Crystal  Symmetry  Case  Functional  Result  lab value
TlAgCdSe2  P2/m  -  PBEsol, at 300 K with vibrations  finite-temperature volume V at room temperature (DFT-PBEsol, vibrations included) 26.37 Å^3/atom  -
rubidium hexaiodoplatinate  No. 87  -  r2SCAN+rVV10  cell volume per atom 39 Å^3/atom  Rb2PtI6 (Fm-3m): volume 39.20 Å³/atom (diffraction)
Sr2Ca  P-3m1  -  r2SCAN+rVV10  maximum local magnetic moment 0.05 μ_B; saturation magnetisation μ_0M_s 0.03 T; absolute spin polarisation at the Fermi level 11 %  -
cesium nonachlorodibismuthate  No. 160  S replacing Cl  the study of a defect (r2SCAN+rVV10, against HSE06's band edges, with one trapped carrier's self-interaction removed)  ΔEf of the defect at midgap under optimal growth conditions for its formation 0.66 eV  -
Pb2TiReO6  C2/m  -  a learned potential, on a structure that the potential relaxed and DFT didn't  MLIP-relaxed volume (no DFT relaxation) 12.28 Å^3/atom; energy of formation ΔEf from a machine-learned interatomic potential at the geometry optimized with that potential rather than DFT -1.863 eV atom⁻¹; MLIP energy above competing phases (MLIP-relaxed structure, no DFT relaxation) 71 meV/atom  -
As3 Ge2 Li1  No. 36  -  r2SCAN  magnetization M 0.0 μB per atom  -
Ca2 N1 Sb1 Sr1  No. 123  -  PBEsol  cell volume per atom 24 Å^3/atom  -
Li15 Si1 Sn2  No. 191  -  r2SCAN  density 2.02 g cm⁻³; energy relative to competing phases 41 meV/atom; atomization energy per atom 2.19 eV atom⁻¹; total density of states (TDOS) at EF 0.12 per eV per atom  -